DFT results

orthorhombic CaSiN2 (geometry optimized with r2SCAN) was studied in an optimally tuned hybrid, where its calculated band gap equals 5.34 eV. When it is measured, the optical gap is 4.16 eV (orthorhombic, approximate value, diffuse reflection spectrum).

åkermanite (Ca2MgSi2O7) was studied in HSE06, where its calculated band gap equals 6.28 eV. Measurements on it find an optical gap of 7.0 eV (roughly, between 10 K and room temperature, from the excitation spectra of Eu²⁺).

The (10-10) facet of hexagonal MoCr2 in #194 (thickness t = 4.1 Å) was studied in PBEsol, where its calculated band gap equals 0.00 eV.

tetragonal La2Au4InSn3 in #115 was studied in r2SCAN, where its calculated band gap equals 0.00 eV.

tetragonal Ba2Cu2NiO2Se2 in #139 was studied in HSE06 (remark: doubtful: the run may have ended in a false, metastable or unconverged electronic or spin state), where its calculated band gap equals 0.00 eV.

Within B3LYP, trigonal SrPbTeO6 in #149 is found to have a calculated band gap of 3.61 eV.

HfTa2Mo3 in P4/mmm was studied in r2SCAN, where its calculated band gap equals 0.00 eV.

hexagonal diamond Si was studied in PBE0-1/3+SOC, where its calculated band gap equals 2.00 eV. Experiment gives it an optical gap of 1.2 eV (4H, single crystal).

hexagonal La3AgGeSe7 in #173 was studied in HSE06, where its calculated band gap equals 2.30 eV.

Within HSE06, orthorhombic RbBi3O4Br2 in #38 is found to have a calculated band gap of 3.30 eV.

Within HSE06, monoclinic C8H10CdCl2N4 in #7 is found to have a calculated band gap of 4.93 eV.

Within r2SCAN, rhombohedral BaAu12Al6 in #166 is found to have a calculated band gap of 0.00 eV.